Computed values

Sr2RhPd3Sn4 (P-4m2) / DFT (r2SCAN) / CIELAB lightness L* 82 / CIE a* 1 / CIE b* 13 / chroma (C*ab) 13
NaPoS2 (I41/amd) / DFT (r2SCAN) / E_f -0.61 eV per atom
Sr2BiSbO6 (Pn-3) / DFT (r2SCAN) / energy above hull (E_hull) 41 meV/atom / cohesive energy per atom 4.75 eV per atom / D_calc 6.71 g/cm³ / DFT+SOC formation energy -2.144 eV per atom
Hf2Ru2SiGe (P-6m2), superlattice with a 2 + 2 repeat / AM05 / cell volume per atom 15.9 Å³ per atom
TiMo3S2Te6 (P3m1), external pressure of 1.5 GPa / M06-SX / calculated band gap 0.00 eV
Sr2YbCu2O4Cl2 (I4/mmm) / r²SCAN+U / E_f -2.35 eV per atom
RhAuBi2 (P-3m1) / DFT (r2SCAN) / quadrupole asymmetry parameter for rhodium 0.00 / principal EFG component Vzz at the Bi site 11.6 ×10²¹ V/m² / quadrupole asymmetry parameter for bismuth 0.00 / magnitude of CQ(Bi) 118 MHz / highest NQR transition frequency for Bi 19.7 MHz
Sc2TeSe3 (P1) / DFT (PBEsol) (remark: without LO-TO splitting) / top zone-centre optical mode 280 1/cm
Fe2Pd3Ag (P4/mmm) / DFT (r2SCAN) (remark: metallic, and in good metals electrons carry most of the heat) / K/μ 3.34 / vl 4.64 km/s / S-wave velocity VS 2.15 km/s / vm 2.42 km/s / characteristic Debye temperature Θ 295 K / lower limit of lattice thermal conductivity 0.84 W/(m·K)
α-SnO / HSE06+D3 / cell volume per atom 16.4 Å³ per atom; vs observed: volume = 17.48 Å³/atom (diffraction)
rock-salt BaO (Fm-3m), interstitial O / hybrid DFT (HSE06) (remark: further charges may be stable) / E(2-/0) - E_VBM 2.25 eV / E_CBM - E(2-/0) 1.08 eV
TlAgV2O6 (C2/c) / DFT (r2SCAN) / Tl phonon band center 47 1/cm / Ag phonon band center 78 1/cm / V phonon band center 396 1/cm / O phonon band center 401 1/cm